Calculated properties

HSE06 hybrid DFT run on silica [C2], +1.5% axial strain in the [100] direction finished: calculated minimum direct energy gap = 7.498 eV; vs experiment: unstrained SiO2 (P42/mnm): optical gap = 8.75 eV (single crystal, 290 K, optical absorption threshold)
CAM-B3LYP run on cubic gallium nitride, -1.6% axial strain in the [110] direction finished: calculated minimum direct energy gap = 6.077 eV, energy difference ΔE with respect to the unstrained lattice = 3.076 meV/atom, applied uniaxial stress (σ > 0 for tension) = -5.321 GPa; vs experiment: unstrained GaN (zincblende, F-43m): band gap = 3.3 eV (low temperature)
DFT-LDA run on HfZr4Se10 [P-3m1] finished: calculated minimum direct energy gap = 0.954 eV
HSEsol run on Au2LaRbBr6 [R3] finished: calculated minimum direct energy gap = 1.113 eV
HSE06 hybrid DFT run on SnPb2S2Se(10-10) surface [P-3m1], 10.9 Å thick finished: calculated minimum direct energy gap = 1.208 eV
DFT-LDA run on NbTaScYO8 [P2], +3% axial strain in the [100] direction finished: calculated minimum direct energy gap = 3.803 eV
HSE06 hybrid DFT run on AlB2P3 [P3m1] (remark: doubtful) finished: calculated minimum direct energy gap = 1.583 eV
DFT (PBEsol) run on SrCoO6I [P312] finished: calculated minimum direct energy gap = 1.391 eV
rVV10 run on C6H3Cl3 [C2/c], at 1 gigapascals finished: calculated minimum direct energy gap = 3.304 eV
PBE0 run on InAl3P2As2 [Amm2], +1.2% uniaxial strain along [100] finished: calculated minimum direct energy gap = 2.745 eV
r2SCAN meta-GGA run on HgPtVLi [F-43m], fixed LiVPtZn cell finished: calculated minimum direct energy gap = 0.684 eV
HSE12+SOC run on Lu2OSeF2 [R-3m], +1% biaxial strain in the (11-20) plane finished: calculated minimum direct energy gap = 3.863 eV
HSE06 hybrid DFT run on ZrLi4S4 [I-42m] finished: calculated minimum direct energy gap = 4.349 eV, reciprocal of the direction-averaged inverse hole effective mass = 1.580 m0
WC run on CdMg3Te4 [P-43m], -0.5% axial strain in the [111] direction finished: calculated minimum direct energy gap = 1.883 eV; vs experiment: CdMg3Te4 (alloy, F-43m): band gap = 2.8 eV (film)
DFT-LDA run on ZnAu2SiSe4 [Pmn2_1], -1% axial strain in the [001] direction finished: calculated minimum direct energy gap = 1.006 eV
HSE06 hybrid DFT run on Cd2MgSeTe2 [Cm], at 4 gigapascals finished: calculated minimum direct energy gap = 2.173 eV
PBEsol+D3(BJ) run on C4H5N3O2 [P1], uniaxial [100] strain of +3%, laterally clamped finished: calculated minimum direct energy gap = 2.518 eV
HISS run on In3P2Sb [Imm2] finished: calculated minimum direct energy gap = 0.910 eV
TASK run on chalcopyrite cadmium tin phosphide, sheared by +3% between the [110] and [001] axes finished: calculated minimum direct energy gap = 1.314 eV; vs experiment: CdSnP2 (chalcopyrite, I-42d): band gap = 1.16 eV (300 K, direct, undoped)
TASK run on zinc aluminum telluride [P-42m] finished: calculated minimum direct energy gap = 2.773 eV
B3LYP run on TlAgNa2F6 [R3], (11-20) in-plane biaxial strain of -2% finished: calculated minimum direct energy gap = 3.100 eV
HLE16 run on BiLiRb2 [Cmcm], (001) in-plane biaxial strain of +2% finished: calculated minimum direct energy gap = 1.275 eV
HSE06+D3 run on H2HgF4 [C2/m], at 6 GPa (remark: doubtful: two programs disagree under rVV10) finished: calculated minimum direct energy gap = 4.574 eV
HSE06 hybrid DFT run on SrGe2I6 [C2/m], (001) in-plane biaxial strain of +2%, no out-of-plane cell relaxation finished: calculated minimum direct energy gap = 3.097 eV